First-principles data

| Compound | Space group | Case | observed | Method | Remark | Result |
|---|---|---|---|---|---|---|
| rock-salt BaTe | - | [110] axis strained uniaxially by +0.75% | - | WC | - | mh* (harmonic average over directions) 0.370 m₀ |
| Ni3Si | Pm-3m | - | resistivity = 93 μΩ cm (293 K) | r2SCAN meta-GGA | doubtful | ρ(300 K) 37.3 micro-ohm cm |
| cubic Ca3NSb | Pm-3m | [001] axis strained uniaxially by +1.2% | - | DFT (PBEsol) | - | longitudinal sound velocity vl (polycrystalline) 5.855 km/s; transverse wave speed cT in a polycrystalline solid 3.711 km/s; ΘD (elastic) 431.6 K |
| tetragonal MnTh2N4 | I4/mmm | - | - | r2SCAN meta-GGA | - | calculated electronic band gap 0.15 eV |
| rhombohedral CaNH | R3m | - | - | r²SCAN+rVV10, averaged at 300 K | - | average effective mass of holes 0.82 m₀ |
| trigonal Li2PtF6 | P312 | - | - | r2SCAN meta-GGA | - | mean specific surface energy of the Wulff polyhedron 0.35 J/m²; Wulff area ratio A_{hkl}/A_total for the dominant form 51 %; equilibrium crystal shape (ECS) flatness 1.09; elongation ratio of the Wulff shape 1; Wulff crystal sphericity 0.92; formation energy of a 5-nanometer particle -2.295 eV/atom |
| trigonal RbYW2O8 | P-3m1 | - | - | HSE06 hybrid DFT | - | calculated electronic band gap 6.25 eV |
| Sc2SeTe2 | - | sheet | - | DFT (PBE) | without LO-TO splitting | ω_max(Γ) 257 cm⁻¹ |
| tetragonal CsAgF3 | I4/mcm | - | - | r²SCAN+rVV10 | - | modulus of elasticity in shear 23 GPa; Young modulus 59 GPa |
| vacancy-ordered double perovskite Cs2HfBr6 | - | - | - | r²SCAN+rVV10 | - | D_calc 4.92 g/cm³; formation energy with respect to competing phases -103 meV atom⁻¹; cohesive energy of the solid 3.83 eV/atom |
| RbBF4 | P42/nmc | - | RbBF4 (Pnma): volume = 15.61 Å³/atom (diffraction) | r2SCAN meta-GGA | - | volume per atom 15.7 Å³/atom |
| tetragonal KNaAl4Ge2 | P4/nmm | - | - | r2SCAN meta-GGA | - | volume per atom 21.8 Å³/atom |
| TaMnGe | P-62m | double counting: fixed, kelvin: 600 | - | PBEsol+DMFT at 600 K with a fixed double counting, paramagnetic | - | band gap of the paramagnetic state from DMFT 0.0 eV; correlation-induced mass enhancement calculated with DMFT 3.9; Sommerfeld coefficient γ per formula unit from DMFT 28.8 mJ/(mol K²); DMFT long-time local moment along one axis in the paramagnetic state, maximum over sites 1.8 Bohr magnetons; maximum DMFT instantaneous local moment √⟨m_z²⟩ 2.56 Bohr magnetons |
| triclinic LiTbW2O8 | P1 | - | - | r2SCAN meta-GGA | - | D_calc 7.43 g/cm³ |
| alpha-Hf | - | - | volume = 22.38 Å³/atom (diffraction) | DFT (PBEsol) | - | volume per atom 21.6 Å³/atom |
| monoclinic In3Se2S | Cm | 2D sheet, 2 layers thick | - | r²SCAN+D3(BJ) | - | cleavage energy Ecl 0.26 J/m² |
| monoclinic TiSnSe4 | C2/m | 2D sheet, 2 layers thick | - | rev-vdW-DF2 | doubtful | cleavage energy Ecl 0.34 J/m² |
| orthorhombic KNaCl2 | Imma | - | - | r2SCAN meta-GGA | without LO-TO splitting | ω_max(Γ) 203 cm⁻¹ |
| orthorhombic LiPH2 | Fddd | - | - | r²SCAN+rVV10 | - | magnetic moment 0.00 μB per atom |
| tetragonal BaHI | P4/nmm | - | - | r²SCAN+rVV10 | - | pressure coefficient of the mean refractive index 25.47 10⁻³ per GPa; maximum stress-optic coefficient 9.66 per TPa; max. AOFM for longitudinal acoustic waves 34.29 10⁻¹⁵ s³/kg; largest Brillouin scattering figure of merit n⁷p²/ρv 340 10⁻⁹ m² s/kg |
| cubic Cs2RbTlBr6 | Fm-3m | - | - | HSEsol | - | calculated electronic band gap 2.81 eV |
| BaSi2 | R-3m | - | - | r²SCAN+rVV10 | - | spin polarization of the current (negative for minority spin) 0.0 %; root-mean-square band velocity at EF 4.51 10⁵ m/s; smallest principal plasma frequency 2.01 eV; ρ0λ 31.3 10⁻¹⁶ Ω m²; ρ × λ (best axis) 18.6 10⁻¹⁶ Ω m²; product of bulk resistivity and mean free path along the least favourable axis 47.5 10⁻¹⁶ Ω m² |
| tetragonal HfZrCN | P4/mmm | - | - | DFT (PBEsol) | - | cell length a 3.244 Å; unit-cell parameter c 4.578 Å; D_calc 10.19 g/cm³; average nearest-neighbor distance 2.289 Å |
| RhTl2 | I4/mcm | - | - | DFT (PBE) | - | magnetic moment 0.00 μB per atom |
| magnesite (MgCO3) | R-3c | at 9 GPa | MgCO3 (R-3c) at ambient pressure: volume = 9.30 Å³/atom (diffraction) | rev-vdW-DF2 | - | volume per atom 8.9 Å³/atom |
| tetragonal URh2B2C | I4/mmm | - | - | r2SCAN meta-GGA | - | volume per atom 12.3 Å³/atom |
| CsFe2O3Cl | P6322 | - | - | DFT (PBE) | - | volume per atom 23.5 Å³/atom |
| tetragonal LiTl2CuS2 | P-4m2 | - | - | r2SCAN meta-GGA | - | heat of formation -0.65 eV/atom |
| 2H-SiC | - | +1% (10-10) biaxial strain | unstrained SiC (P63mc): band gap = 3.33 eV (optical) | GW (G0W0 from PBE) | - | calculated electronic band gap 3.05 eV |
| rhombohedral NdMg3 | R-3m | - | - | DFT (PBE) | 4f levels left out | calculated electronic band gap 0.00 eV |
| orthorhombic Cd2SbO2(PO4) | Cmc21 | - | - | HSE06 hybrid DFT | - | volume per atom 14.0 Å³/atom |
| orthorhombic RbFeTe2 | F222 | - | - | r²SCAN+rVV10 | - | magnetic moment 0.00 μB per atom |